DFT (PBEsol) gives YTe (space group P4/nmm) an e-ph resistivity at 300 K (I ∥ ab) of 23.94 micro-ohm cm, a phonon-limited electrical resistivity ρc at 300 K of 64.17 micro-ohm cm, an electron-phonon coupling constant λ of 0.447 and an electron mean free path (EMFP) at 300 K of 6.198 nm.

DFT (PBEsol) predicts that B2 RuAl (-1.2% uniaxial deformation along [001]) has an e-ph resistivity at 300 K (I ∥ ab) of 6.513 micro-ohm cm, a phonon-limited electrical resistivity ρc at 300 K of 6.446 micro-ohm cm, an electron-phonon coupling constant λ of 0.357 and an electron mean free path (EMFP) at 300 K of 9.088 nm. In experiments on unstrained RuAl (Pm-3m), the resistivity is 14.3 μΩ cm (polycrystal, 300 K, van der Pauw).

DFT (r2SCAN) gives MgLaCu (space group P4/nmm) an e-ph resistivity at 300 K (I ∥ ab) of 47.36 micro-ohm cm, a phonon-limited electrical resistivity ρc at 300 K of 125.2 micro-ohm cm, an electron-phonon coupling constant λ of 0.773 and an electron mean free path (EMFP) at 300 K of 2.995 nm.

DFT (r2SCAN) gives Mg6AgZn (space group I4/mmm) an e-ph resistivity at 300 K (I ∥ ab) of 7.016 micro-ohm cm, a phonon-limited electrical resistivity ρc at 300 K of 8.212 micro-ohm cm, an electron-phonon coupling constant λ of 0.351 and an electron mean free path (EMFP) at 300 K of 15.55 nm.